Calculated properties

KMnBi (P4/nmm) by r2SCAN → maximum on-site magnetic moment 4.37 Bohr magnetons, magnetization 0.00 T, min(E_non-FM) − E_FM -234 meV per magnetic atom [experiment: ordered moment = 4.5 μB (for Mn, give or take 0.1, at 8.5 K, by neutron diffraction, on a powder)]
Ba3CrO5 (I4/mcm) by PBE → mass per unit volume 5.69 g/cm3, formation energy with respect to competing phases 3 meV/atom, cohesive energy 5.34 eV/atom
antiperovskite Sc3InB (Pm-3m) by r2SCAN → formation energy -0.5 eV/atom
AlNi (R-3m) by PBEsol → density of states N(E) averaged over approximately E_F ± 0.2 eV 0.393 states/eV per atom, Fermi-surface average of v_F 6.399 10⁵ m/s, direction-averaged ω_p 6.356 eV, intraband plasma frequency ω_p (E ∥ ab) 5.438 eV, c-axis Drude plasma frequency 7.876 eV, orientationally averaged ρλ figure of merit 9.127 10⁻¹⁶ Ω m²
SmZnPO (R-3m) by r2SCAN → mass per unit volume 6.34 g/cm3, formation energy with respect to competing phases -79 meV/atom
LuScRuPt (F-43m) by PBEsol → electron-phonon resistivity at 300 K 4 μΩ·cm
BaInPbH (P3m1) by HSE06 → theoretical smallest direct gap 0.16 eV, mass per unit volume 6.95 g/cm3, formation energy with respect to competing phases 1 meV/atom
CaZn2P2 (P-3m1) by r2SCAN, averaged at 300 K → direction-averaged hole mass 0.38 m_0
rock-salt BaS (Fm-3m), under biaxial strain of -0.5% in the (001) plane by PBEsol → orientationally averaged effective hole mass (harmonic average) 0.543 m_0, polycrystalline shear modulus in the Voigt-Reuss-Hill approximation 26.40 GPa, aggregate Young's modulus Y (VRH) 67.01 GPa, strain energy 0.677 meV/atom, average in-plane stress (σ_xx + σ_yy)/2 (tensile > 0) -0.601 GPa
BaPbHf2O6 (P4/mmm), under biaxial strain of -1.6% in the (001) plane by r2SCAN → lattice parameter a 5.781 Å, c 4.193 Å, mass per unit volume 9.450 g/cm3, avg. NN distance r_NN 2.224 Å, d_min(Ba–first shell) 2.890 Å, longest Ba–X distance (X = first-shell neighbor) 2.928 Å
Li4Cr3Mo5O16 (Cm) by r2SCAN+U → theoretical E_g 0.6 eV
Ca2MgF6 (P312) by r2SCAN (remark: without LO-TO splitting) → highest-frequency Γ mode without LO–TO splitting 428 cm-1